{"compound": "zirconium cobalt nickel germanide (ZrCo₅NiGe₆)", "space_group": "Cmm2", "system": "under biaxial strain of +1% in the (010) plane", "method": "DFT (PBEsol)", "volume [Å³/atom]": 13.0}
{"compound": "LaTi₀.₃₇₅V₀.₆₂₅O₃", "space_group": "P2₁/c", "system": "chemically disordered alloy", "method": "r2SCAN+U", "volume [Å³/atom]": 12.3}
{"compound": "nickel palladium arsenide (Ni₂Pd₄As₃)", "space_group": "Amm2", "method": "r2SCAN meta-GGA", "volume [Å³/atom]": 14.4}
{"compound": "Fe2 Ge1 O4", "space_group": "I4₁/a", "experimental value": "Fe2 Ge1 O4 (Fd-3m): volume = 10.63 Å³/atom (diffraction)", "method": "r2SCAN+U", "volume [Å³/atom]": 10.7}
{"compound": "La-Cu-Al compound LaCu₂Al₃", "space_group": "P6/mmm", "method": "r2SCAN meta-GGA", "volume [Å³/atom]": 17.6}
{"compound": "Mg-Cu-Al compound Mg₂CuAl", "space_group": "P6₃/mmc", "method": "r2SCAN meta-GGA", "volume [Å³/atom]": 17.3}
{"compound": "Ti4InC3", "space_group": "P63/mmc", "method": "r2SCAN meta-GGA", "volume [Å³/atom]": 12.6}
{"compound": "potassium lanthanum protactinium sulfide (K₄La₃PaS₈)", "space_group": "R-3m", "method": "r2SCAN+rVV10", "volume [Å³/atom]": 28.0}
{"compound": "In2HfF6", "space_group": "P-3m1", "method": "r2SCAN meta-GGA", "volume [Å³/atom]": 21.1}
{"compound": "AmI₂·2H₂O", "space_group": "C2/c", "method": "r2SCAN meta-GGA", "volume [Å³/atom]": 17.7}
{"compound": "Ni-Pd-Pt-Pb compound Ni₃PdPt₄Pb₄", "space_group": "I4mm", "system": "under biaxial strain of -1.5% in the (100) plane", "method": "DFT (PBEsol)", "volume [Å³/atom]": 17.2}
{"compound": "Nb-Cr-Mn compound Nb₂Cr₃Mn", "space_group": "P6₃/mmc", "method": "r2SCAN meta-GGA", "volume [Å³/atom]": 14.0}
{"compound": "lithium iron phosphide (LiFeP)", "space_group": "P4/nmm", "method": "DFT (PBEsol)", "volume [Å³/atom]": 12.9}
{"compound": "B1 O20 P5 Sr6", "space_group": "I-4c2", "experimental value": "volume = 14.22 Å³/atom (298 K, diffraction)", "method": "r2SCAN meta-GGA", "volume [Å³/atom]": 14.2}
{"compound": "Cd2 Hg3 S3 Se2", "space_group": "Imm2", "system": "under biaxial strain of -2.4% in the (001) plane", "method": "PET-OMat-S (machine-learned potential)", "volume [Å³/atom]": 27.7}
{"compound": "Ag-Li compound Ag₉Li", "space_group": "P4/mmm", "method": "r2SCAN+SOC", "volume [Å³/atom]": 17.0}